Computed values

According to HSE06+D3, olivine LiFePO4 (remark: D3 may have made this false) has a spin moment of Fe of 3.44 μB. Experiment gives it an ordered moment of 3.93 μB (olivine, single crystal, for Fe, 10 K, single-crystal neutron diffraction).